First-principles data

| Formula | Symmetry | Case | Method | Remark | Result | experiment |
|---|---|---|---|---|---|---|
| lithium peroxide | P6̄m2 | - | HSE | - | computed least direct gap 4.47 eV | Li2O2 (P63/mmc): optical gap = 3.0 eV (powder, 295 K, UV/Vis diffuse reflectance) |
| As3 Bi1 Ga4 | Amm2 | - | r2SCAN + spin-orbit coupling | The undoped crystal's own electrons and holes change the coefficient by 10 μV/K or more up to 10¹⁹ per cm³ at 300 K, up to 10²⁰ at 600 K and up to 10²⁰ at 900 K, and the second set's often at heavier doping and lower temperature too. Those values, of which some even have their sign reversed, hang on the overlap, and on giving electrons and holes the same relaxation time. r2SCAN can close a real gap. HSE06 gives these bands a gap of 0.04 eV | undoped Seebeck coefficient (c, 300 K) 1 μV/K; undoped Seebeck coefficient (c, 600 K) -42 μV/K; undoped Seebeck coefficient (c, 900 K) -73 μV/K | - |
| Nb4CN3 | Pm | - | HSE | - | formation energy -0.82 eV per atom | - |
| 2H-gallium phosphide | - | at 1.5 GPa | PBEsol+D4 | - | computed band gap 1.34 eV | GaP (P63mc): band gap = 2.19 eV (nanostructure, film, 10 K, photoluminescence excitation) |
| As3 P1 Sc8 Se4 | R3̄m | - | r²SCAN | - | interband ε2 (0.5 eV) 3.0; interband ε2 (0.75 eV) 4.4; interband ε2 (1 eV) 6.2; interband ε2 (1.25 eV) 3.6; interband ε2 (1.5 eV) 2.8; interband ε2 (2 eV) 5.1 | - |
| Pt3 W1 | Pmmn | - | r²SCAN | - | interband ε2 (3 eV) 29; interband ε2 (5 eV) 9.1 | - |
| Ir5 Pd1 Ti6 | C2/m | - | r²SCAN | - | shear modulus 87.2 GPa; Young's modulus 232 GPa; Poisson ratio 0.33; density 12.6 g/cm³; hydrostatic bulk modulus 228 GPa; universal anisotropy index 0.26 | - |
| Cu1 Na2 O4 Ti1 | P1̄ | - | r²SCAN | - | lowest optical vibration at Γ 115 cm⁻¹ | - |
| α-potassium ditelluride | - | - | r2SCAN+rVV10 | - | computed band gap 0.48 eV | - |
| LaPdSn | Pnma | (101) surface, ending in La over LaPdSn | r²SCAN | - | work function 2.81 eV | - |
| Zn4OTe3 | P-43m | +3% biaxial strain in the (001) plane | HSE | - | energy relative to the unstrained cell 9.783 meV/atom; mean in-plane stress, positive in tension 2.135 GPa | - |
| Au3 Cs1 Rb2 Sb2 | R3̄m | - | r2SCAN+rVV10 | - | rms displacement at 298 K (Sb, c) 0.132 Å; rms displacement at 298 K (Sb, perpendicular to c) 0.155 Å | - |
| Ag1 La4 Mg1 | P4/mmm | - | r²SCAN | - | interband ε2 (3 eV) 8.1; interband ε2 (5 eV) 3.7 | - |
| Ba2BiSnS5 | Cmc21 | - | HSE | - | computed band gap 0.00 eV | - |
| MgBe2N2 | P-3m1 | - | AM05 | - | computed smallest direct gap 5.171 eV | - |
| Ag1 Cs3 O8 P2 | C2/m | - | r²SCAN | - | mean electron effective mass 3.30 electron masses | - |
| Cu2MgSiS4 | Pmn21 | - | HSE | - | computed band gap 3.06 eV | band gap = 3.2 eV (powder, UV/Vis/NIR diffuse reflectance) |
| Co2 Fe1 Ga4 | Cmmm | - | r²SCAN | - | formation energy -0.14 eV per atom | - |
| pyrite-type platinum dibismuthide | - | conduction electrons | r2SCAN + spin-orbit coupling | The undoped crystal's own electrons and holes change the coefficient by 10 μV/K or more up to 10²¹ per cm³ at 300 K, up to 10²¹ at 600 K and up to 10²¹ at 900 K, and the second set's often at heavier doping and lower temperature too. Those values, of which some even have their sign reversed, hang on the overlap, and on giving electrons and holes the same relaxation time. HSE06 gives these bands no gap | highest power factor over relaxation time (300 K) 2.6 ×10¹⁰ W/(m K² s); highest power factor over relaxation time (600 K) 8.3 ×10¹⁰ W/(m K² s); highest power factor over relaxation time (900 K) 13 ×10¹⁰ W/(m K² s) | - |
| Co6 Si5 Ti1 | Cmmm | at 6 GPa | HSE | - | volume 10.6 Å³ per atom | - |
| Ga2 Ge1 Mg1 N4 | Pmn2₁ | neutral Ga vacancy, Ga-rich growth conditions | r²SCAN | - | formation energy 7.55 eV | - |
| Cu2 Ir1 | Cmcm | - | LDA | - | density of states within about 0.2 eV of the Fermi level 0.861 states/eV per atom | - |
| tetragonal tantalum | P4₂/mnm | - | r²SCAN | - | volume 18.4 Å³ per atom | Ta (P-421m): volume = 18.44 Å³/atom (295 K, diffraction) |
| wurtzite gallium antimonide | P6₃mc | conduction electrons | HSE06 + spin-orbit coupling | - | highest power factor over relaxation time (300 K) 20 ×10¹⁰ W/(m K² s); highest power factor over relaxation time (600 K) 69 ×10¹⁰ W/(m K² s); highest power factor over relaxation time (900 K) 130 ×10¹⁰ W/(m K² s) | - |
| Fe2 Mn1 Si1 | Fm3̄m | uniaxial strain ε = +0.75% along [001] | GGA-PBEsol | - | density 7.689 g/cm³; mean distance to the nearest neighbour 2.390 Å; shortest distance from Si to its first shell of neighbours 2.390 Å; longest distance from Si to its first shell of neighbours 2.390 Å; mean transverse strain -0.360 % | - |
| Co1 Ir2 Rh1 | I4/mmm | - | r²SCAN | - | field gradient Vzz (Co) 4.34 ×10²¹ V/m²; field gradient's asymmetry (Co) 0.00; quadrupole coupling size (Co) 44.1 MHz; highest NQR line (Co) 9.44 MHz; field gradient Vzz (Rh) -1.14 ×10²¹ V/m²; field gradient's asymmetry (Rh) 0.00 | - |
| Mg2SiO4 | Fddd | (010) surface, 7.0 Å film | r2SCAN+D3(BJ) | - | computed band gap 4.13 eV | bulk Mg2SiO4 (forsterite, Pnma): band gap = 7.8 eV |
| CH₃N₅OZn | Pbcm | - | r2SCAN+rVV10 | - | hole density of states mass 5.2 m_e; effective density of valence states at 300 K 3e+20 per cm³; distance to the next valence band 0.00 eV | - |
| Ag1 Se2 Te1 Y4 | P2/m | - | r2SCAN+rVV10 | - | field gradient Vzz (Ag) -9.02 ×10²¹ V/m²; field gradient's asymmetry (Ag) 0.34; field gradient Vzz (Te) 4.58 ×10²¹ V/m²; field gradient's asymmetry (Te) 0.19 | - |
| Ba2 Hf1 Mn1 O6 | Fm3̄m | - | r2SCAN+U shifted to the HSE06 gap | - | refractive index at long wavelengths 2.24; electronic permittivity 5.02; refractive index at 589 nm 2.33; Abbe number 17; onset of direct absorption at 1 per μm 3.68 eV; computed onset above band gap 0.16 eV | - |
| Bi1 Se2 Sn1 Y4 | P2/m | - | r2SCAN+rVV10 | - | absorption of a small sphere in water (400 to 700 nm) 15 μm²/μm³; absorption of a small sphere in water (700 to 1350 nm) 7.9 μm²/μm³ | - |
| Co1 Ge2 La1 | Cmcm | - | r²SCAN | - | volume 19.4 Å³ per atom | - |